DFT results

Compound & Symmetry & Case & Functional & Mean atomic volume [Å³/atom] & measured \\
\hline
C$_{11}$H$_{11}$ClN$_2$O$_6$S & P$\bar{1}$ & - & r²SCAN+rVV10 & 9.7 & - \\
BI3 & P63/m & at 2 GPa & DFT-LDA & 30.3 & BI3 (P63/m) at ambient pressure: volume 38.96 Å³/atom (diffraction) \\
HgMgP$_4$Si$_2$ & I$\bar{4}$ & - & r²SCAN+rVV10 & 20.8 & - \\
Ba2CoPtN & P4/mmm & at 2 GPa & MACE-MPA-0 (machine-learned potential) & 22.4 & - \\
thortveitite-type manganese(II) diarsenate & - & spins antiparallel between neighbouring (100) planes & r2SCAN meta-GGA & 12.7 & Mn2As2O7 (C2/m): volume 12.57 Å³/atom (295 K, diffraction) \\
AuF$_2$Li & R$\bar{3}$m & - & r²SCAN50 & 12.0 & - \\
CdSn2Se3 & I4/mmm & - & DFT-LDA & 24.3 & - \\
ordered Hf$_{0.5}$Ti$_{0.5}$Pd$_3$ & P4/mmm & - & r2SCAN meta-GGA & 15.3 & - \\
AuCu$_2$La & Cmcm & - & r2SCAN meta-GGA & 19.3 & - \\
CGe$_2$Si$_5$ & P3m1 & pressurized to 12 GPa & r2SCAN meta-GGA & 16.4 & - \\
Ni$_2$SeTaTe$_2$ & P2$_1$/m & - & r²SCAN+rVV10 & 21.6 & - \\
Cd$_2$OTe & I$\bar{4}$2d & - & DFT (PBEsol) & 23.5 & - \\